DFT results

[r²SCAN] triclinic C2 Fe1 Mn4 V1 [P-1]: largest local moment = 3.10 Bohr magnetons, magnetization = 0.21 T, magnitude of the spin polarization at the Fermi level = 15 %
[r²SCAN] NbMnC [P4/nmm]: largest local moment = 3.01 Bohr magnetons, magnetization = 0.00 T, magnitude of the spin polarization at the Fermi level = 0.00 %, energetic preference for ferromagnetism over the lowest-lying alternative ordering = -273.7 meV per magnetic atom
[r2SCAN0] triclinic As1 Ba1 Hf7 O16 [P1] (remark: the magnetic order is undecided): largest local moment = 0.15 Bohr magnetons, magnetization = 0.04 T, energetic preference for ferromagnetism over the lowest-lying alternative ordering = 0.0 meV per magnetic atom
[r2SCAN+U] orthorhombic Lu1 O3 V1 [Pnma]: largest local moment = 1.52 Bohr magnetons, magnetization = 0.43 T, energetic preference for ferromagnetism over the lowest-lying alternative ordering = 5 meV per magnetic atom; vs experiment: ordered moment 1.18 μB (distorted perovskite, for V, 4.2 K, neutron diffraction)
[PBEsol] triclinic Cr1 O14 Zn13 [P1]: largest local moment = 2.51 Bohr magnetons, magnetization = 0.00 T, magnitude of the spin polarization at the Fermi level = 0.00 %, energetic preference for ferromagnetism over the lowest-lying alternative ordering = -7 meV per magnetic atom
[r2SCAN+U] monoclinic Co1 Ni1 O4 Y1 [P2_1/m]: largest local moment = 2.54 Bohr magnetons, magnitude of the spin polarization at the Fermi level = 100 %
[r²SCAN] TaCoP [Pnma]: largest local moment = 0.71 Bohr magnetons, magnetization = 0.23 T, magnitude of the spin polarization at the Fermi level = 13 %, energetic preference for ferromagnetism over the lowest-lying alternative ordering = 16 meV per magnetic atom
[PBEsol] FeNiSb [P-62m]: largest local moment = 2.25 Bohr magnetons, magnetization = 0.58 T, magnitude of the spin polarization at the Fermi level = 12 %, energetic preference for ferromagnetism over the lowest-lying alternative ordering = 42 meV per magnetic atom; vs experiment: FeNiSb (C1_b half-Heusler, F-43m): saturation moment per atom 0.787 μB
[r2SCAN+U] monoclinic Nb1 Ni2 O6 Sc1 [P2_1/c]: largest local moment = 1.67 Bohr magnetons, magnetization = 0.00 T, energetic preference for ferromagnetism over the lowest-lying alternative ordering = -30 meV per magnetic atom
[r²SCAN] hexagonal Cr1 S6 Ta3 [P6_322]: largest local moment = 2.89 Bohr magnetons, magnetization = 0.20 T, magnitude of the spin polarization at the Fermi level = 87 %, energetic preference for ferromagnetism over the lowest-lying alternative ordering = 22 meV per magnetic atom; vs experiment: saturation moment per atom 0.282 μB (single crystal, 2 K, M(H) magnetometry)
[HSE06] monazite LaCrO4: largest local moment = 0.76 Bohr magnetons, magnetization = 0.14 T, energetic preference for ferromagnetism over the lowest-lying alternative ordering = 0.0 meV per magnetic atom
[r2SCAN+U] monoclinic Ni3 O5 Ti1 [P2_1/m]: largest local moment = 1.66 Bohr magnetons, magnetization = 0.00 T, energetic preference for ferromagnetism over the lowest-lying alternative ordering = -45.3 meV per magnetic atom
[r2SCAN+rVV10] rhombohedral Eu1 Pr1 Te2 [R-3m] (remark: 4f moments left out; the magnetic order is undecided): largest local moment = 6.86 Bohr magnetons, magnetization = 0.61 T, magnitude of the spin polarization at the Fermi level = 6 %, energetic preference for ferromagnetism over the lowest-lying alternative ordering = -1 meV per magnetic atom
[r2SCAN+U] monoclinic Fe1 La2 O6 V1 [P2_1/c] (remark: the magnetic order is undecided): largest local moment = 3.93 Bohr magnetons, magnetization = 0.29 T
[r²SCAN] orthorhombic Ba2 Cr1 N4 Sc1 [Cmcm]: largest local moment = 0.26 Bohr magnetons, magnetization = 0.08 T, magnitude of the spin polarization at the Fermi level = 87 %
[r²SCAN] tetragonal Ba1 Cu4 O5 [P4/m]: largest local moment = 0.52 Bohr magnetons, magnetization = 0.00 T, energetic preference for ferromagnetism over the lowest-lying alternative ordering = -98 meV per magnetic atom